Computed values

At the DFT (r2SCAN) level, FeCu2Al3 [Cmmm] shows a maximum integrated spin magnetization within an atomic sphere of 1.53 μ_B.

At the DFT (r2SCAN) level, SrPb2NpO8 [Cmmm] shows a formation energy relative to the convex hull of 110 meV atom⁻¹, a crystal binding energy relative to isolated atoms of 4.89 eV per atom, a density of 7.85 g/cm^3 and a ΔH_f (incl. SOC) of -1.989 eV per atom.

According to DFT (r2SCAN), Ti₄Ir₃ [I4/mmm] has a calculated E_gap of 0.00 eV.

At the DFT (r2SCAN) level, Y₃RhIr₂ZnIn₂ [Amm2] shows a spectral position of the reflectivity minimum of 520 nm and a reflectance at the dip minimum of 50 %.

According to DFT (r2SCAN), ScCoRuSi [F-43m] has a formation energy from the elements of -0.63 eV per atom.

According to r²SCAN+rVV10, Cs₂SnS₃ [C2/m] has a formation energy relative to the convex hull of 0.0 meV atom⁻¹, a crystal binding energy relative to isolated atoms of 3.54 eV per atom, a density of 3.73 g/cm^3 and a ΔH_f (incl. SOC) of -1.159 eV per atom.

According to DFT (r2SCAN), Ni₂Ta₁₁Se₈ [Pnnm] has a d_NN(Ni–Ta) of 2.48 angstrom and a d_NN(Ta–Se) of 2.54 angstrom.

According to DFT (PBEsol), Cd4MgS5 [I-4m2] has an ε(0) of 9.0.

According to DFT (r2SCAN), LiNbAs₂O₆ [C2] has a formation energy from the elements of -1.97 eV per atom.

At the hybrid DFT (HSE06) level, a (100) slab of Sr₂GaNbO₆ [I4/m] (terminated by half a layer of O, with half a layer of O and Sr₂GaNbO₂ beneath, from the bulk band edges) shows a conduction band minimum below the vacuum level of 2.66 eV.

At the hybrid DFT (HSE06) level, a pair made of a P atom occupying a Si lattice site and a Ti atom occupying a Si lattice site (P_Si–Ti_Si) in 4H-silicon carbide shows an E_bind for Fermi energy at the valence band edge (positive means attraction) of 0.03 eV, an E_bind for Fermi energy at mid-gap (positive means attraction) of 0.03 eV, an E_bind for Fermi energy at the conduction band edge (positive means attraction) of 0.60 eV and an E_bind for neutral pair from neutral constituents (positive means attraction) of 0.72 eV.

At the r²SCAN+rVV10 level, C₁₂H₈Br₂O [Ccc2] shows a carbon 2p occupation number per atom of 2.8, an occupied C 2p band centre relative to the VBM of -5.04 eV, a hydrogen 1s occupation number per atom of 0.7, an occupied H 1s band centre relative to the VBM of -6.12 eV, an oxygen 2p occupation number per atom of 4.3 and an occupied O 2p band centre relative to the VBM of -5.32 eV.

At the r²SCAN+rVV10 level, BiOI/PbI₂ bilayer shows an adhesion energy of 9.39 meV/Å², a vertical distance between the layers of 3.77 angstrom and a dipole-induced potential step at the interface of 0.0173 eV.

According to DFT (r2SCAN), Rh₃Sn₂Sb₂ [P2₁/c] has a Rh 4d PDOS at E_F (states/eV/Rh atom) of 0.45, a Sn 5s PDOS at E_F (states/eV/Sn atom) of 0.045, a Sn 5p PDOS at E_F (states/eV/Sn atom) of 0.29, a Sb 5s PDOS at E_F (states/eV/Sb atom) of 0.035 and a Sb 5p PDOS at E_F (states/eV/Sb atom) of 0.44.

At the DFT (r2SCAN) level, strontium dodecahydro-closo-dodecaborate (SrB₁₂H₁₂) [P31c] shows a centre of the most intense infrared absorption band of 2558 cm-1, a highest infrared intensity among the vibrational modes of 1287 km/mol, a total integrated IR intensity of 4389 km/mol and a frequency of the highest polar LO mode of 2610 cm-1.

At the DFT (r2SCAN) level, CaPtZn [P-62m] shows an interband ε_2 at 0.5 eV of 37, an interband ε_2 at 0.75 eV of 44, an interband ε_2 at 1 eV of 30, an interband ε_2 at 1.25 eV of 32, an interband ε_2 at 1.5 eV of 30 and an interband ε_2 at 2 eV of 17.

At the DFT (r2SCAN) level, a (101) slab of KNaGdNbO₅ [P4/nmm] (terminated by half a layer of Na, with 2 O beneath, from the bulk band edges) shows a conduction band minimum below the vacuum level of 0.53 eV.

At the PBEsol + spin-orbit coupling level, Ta₂Te₃ [C2/m] shows a superconducting gap parameter Δ of 0.048 meV, a London penetration length of 140 nm, a coherence length in the superconducting state of 780 nm, an electronic heat capacity coefficient renormalised by electron-phonon coupling of 6.9 mJ/(K² mol of formula units), a density of states at the Fermi level for both spins of 0.41 per eV per atom and a Drude plasma frequency of 1.7 eV.

According to r²SCAN + spin-orbit coupling, free carriers (electrons) in K₂NaInAs₂ [Ibam] has a max. power factor/τ (Seebeck magnitude ≥ 100 μV/K, T = 300 K) of 1.6 ×10¹⁰ W/(m K² s) and a max. power factor/τ (Seebeck magnitude ≥ 100 μV/K, T = 600 K) of 28 ×10¹⁰ W/(m K² s).

According to DFT (r2SCAN), hexagonal GaTe [P63/mmc] has a temperature derivative of the valence band maximum energy at room temperature without thermal expansion of 0.01 meV/K, a ZPR_v at fixed lattice constants of 10 meV and a valence band edge shift at room temperature (fixed lattice) of 9 meV.

According to r²SCAN+rVV10, SrSiO3 [P-1] has a formation energy from the elements of -3.30 eV per atom. In experiments on SrSiO3 (C2/c), the formation enthalpy is -1633.9 kJ/mol (298 K).

According to DFT (r2SCAN), V₆SiC₄ [Cmcm] has a stiffness matrix element C11 of 448 GPa, a stiffness matrix element C12 of 174 GPa, a stiffness matrix element C13 of 154 GPa, a stiffness matrix element C22 of 419 GPa, a stiffness matrix element C23 of 156 GPa and a stiffness matrix element C33 of 446 GPa.

At the DFT (r2SCAN) level, Cd₈S₆TeSe [Pm] shows an a of 7.336 angstrom, a cell length b of 4.242 angstrom, a c of 14.09 angstrom, a density of 4.994 g/cm^3, an avg. NN distance r_NN of 2.568 angstrom and an interaxial angle β in the conventional cell of 100.1 °.

At the r²SCAN+U and HSE06 level, BaMgCrF₇ [P2₁/c] shows an ε(0) of 7.7.

According to DFT (r2SCAN), Ca2ScSbO6 [P21/m] has a ratio of bulk to shear moduli (K/G) of 1.73, a longitudinal sound velocity of 7.76 km s⁻¹, a transverse sound velocity of 4.43 km s⁻¹, a Debye sound velocity v_D of 4.93 km s⁻¹, a T_D of 637 K and a minimal lattice thermal conductivity (k_min) of 1.7 W/(m K).

At the SG4 level, zinc silicon arsenide (ZnSiAs₂) [R3m] shows an atomic volume of 21.5 Å3/atom.

At the mBJ level, SrCaPb [Pnma] shows an electron effective mass m* of 0.28 m0.

According to DFT (r2SCAN), Fr₂RbBiH₃F₃ [Fmm2] has an atomic volume of 23.8 Å3/atom.

According to r²SCAN+rVV10, amorphous Ta71Sc29 oxide (remark: a learned potential made the glass) has a density of 6.908 g/cm^3, an elastic modulus (E) of 101.170 GPa, an average coordination number of the cations of 5.823, an average nearest-neighbor bond length of 2.017 angstrom and a per-atom formation energy of -3.218 eV per atom.

According to SCAN+rVV10, TiAu₂ [I4/mmm] has an atomic volume of 16.3 Å3/atom. As measured, TiAu2 (I4/mmm) has a volume of 16.74 Å³/atom (diffraction).

According to r²SCAN+U and HSE06, MnIn₂TiO₆ [R3] (remark: signs depend on the cell's orientation) has a piezo constant e11 of -0.51 C/m2, a piezo constant e14 of 0.39 C/m2, a piezo constant e15 of -0.70 C/m2, a piezo constant e22 of -0.22 C/m2, a piezo constant e31 of -0.75 C/m2 and a piezo constant e33 of -1.52 C/m2.

At the r²SCAN + spin-orbit coupling level, Sr3InP3 [Pnma] (remark: The undoped crystal's own electrons and holes change the coefficient by 10 μV/K or more up to 10¹⁸ per cm³ at 900 K, and the second set's often at heavier doping and lower temperature too. Those values hang on the gap, and on giving electrons and holes the same relaxation time. r2SCAN usually makes a gap too narrow. HSE06 gives these bands a gap of 1.42 eV) shows an undoped electrical conductivity over relaxation time along the a axis at 600 K of 6.8e-05 ×10¹⁸ per Ω m s, an undoped electrical conductivity over relaxation time along the a axis at 900 K of 0.0042 ×10¹⁸ per Ω m s, a b-axis electrical conductivity per relaxation time σ/τ of the undoped material at 600 K of 0.00033 ×10¹⁸ per Ω m s, a b-axis electrical conductivity per relaxation time σ/τ of the undoped material at 900 K of 0.023 ×10¹⁸ per Ω m s, an intrinsic electrical conductivity in the c direction divided by the relaxation time at 600 K of 3.9e-05 ×10¹⁸ per Ω m s and an intrinsic electrical conductivity in the c direction divided by the relaxation time at 900 K of 0.0022 ×10¹⁸ per Ω m s.